First-principles data

Crystal & Symmetry & Case & observed & Functional & Result \\
\hline
TiAgCuAl & P4mm & - & - & EAM (force field) & G$_{VRH}$ 31.62 GPa; modulus of elasticity (Hill average) 85.95 GPa; elastic modulus C$_{11}$ 167.3 GPa; elastic modulus C$_{12}$ 66.83 GPa; elastic modulus C$_{13}$ 90.59 GPa; elastic modulus C$_{33}$ 104.2 GPa \\
NbP2 & C2/m & - & - & PET-OMAD-S (machine-learned potential) & G$_{VRH}$ 88.97 GPa; modulus of elasticity (Hill average) 221.8 GPa; ν$_{VRH}$ 0.246; longitudinal acoustic velocity (polycrystalline average) 6.946 km s⁻¹; v$_t$ (polycrystal) 4.029 km s⁻¹; Debye temperature derived from elastic moduli 532.3 K \\
rock-salt strontium oxide & Fm$\bar{3}$m & - & shear modulus = 60.7 GPa (240 K, Hill average of single-crystal elastic constants), Young's modulus = 143 GPa (cubic, 293 K, polycrystal average from single-crystal data), C11 = 173 GPa (NaCl type, single crystal, 298 K, adiabatic), C12 = 46 GPa (rocksalt), C44 = 59 GPa (rock salt, single crystal), Poisson's ratio = 0.235 (isotropic average of measured elastic constants) & PBEsol & G$_{VRH}$ 59.95 GPa; modulus of elasticity (Hill average) 148.3 GPa; elastic modulus C$_{11}$ 185.6 GPa; elastic modulus C$_{12}$ 48.15 GPa; elastic modulus C$_{44}$ 54.73 GPa; ν$_{VRH}$ 0.237 \\
TaTiMo$_2$ & P2/m & - & - & EAM (force field) & G$_{VRH}$ 84.21 GPa; modulus of elasticity (Hill average) 221.0 GPa; ν$_{VRH}$ 0.312; longitudinal acoustic velocity (polycrystalline average) 5.405 km s⁻¹; v$_t$ (polycrystal) 2.826 km s⁻¹; Debye temperature derived from elastic moduli 369.2 K \\
ZnO & F-43m & - & ZnO (P63mc): Young's modulus = 123 GPa (298 K, isotropic average from single-crystal elastic constants); ZnO (zincite, P63mc): shear modulus = 46.8 GPa (single crystal, 298 K) & PBEsol & G$_{VRH}$ 38.86 GPa; modulus of elasticity (Hill average) 107.1 GPa; elastic modulus C$_{11}$ 171.9 GPa; elastic modulus C$_{12}$ 134.4 GPa; elastic modulus C$_{44}$ 62.99 GPa \\
L12 AuAg$_3$ & - & - & - & PET-OMAD-S (machine-learned potential) & G$_{VRH}$ 41.59 GPa; modulus of elasticity (Hill average) 112.1 GPa; elastic modulus C$_{11}$ 161.4 GPa; elastic modulus C$_{12}$ 103.4 GPa; elastic modulus C$_{44}$ 52.93 GPa; ν$_{VRH}$ 0.348 \\
α-alane (AlH$_3$) & - & -0.75% isotropic strain within the (0001) plane & - & PBEsol & G$_{VRH}$ 48.72 GPa; modulus of elasticity (Hill average) 104.1 GPa; elastic modulus C$_{11}$ 91.68 GPa; elastic modulus C$_{12}$ -7.09 GPa; elastic modulus C$_{13}$ 20.13 GPa \\
B3 aluminum phosphide & - & - & - & LDA & G$_{VRH}$ 47.15 GPa; modulus of elasticity (Hill average) 119.8 GPa; elastic modulus C$_{11}$ 129.7 GPa; elastic modulus C$_{12}$ 65.33 GPa; elastic modulus C$_{44}$ 60.90 GPa; ν$_{VRH}$ 0.270 \\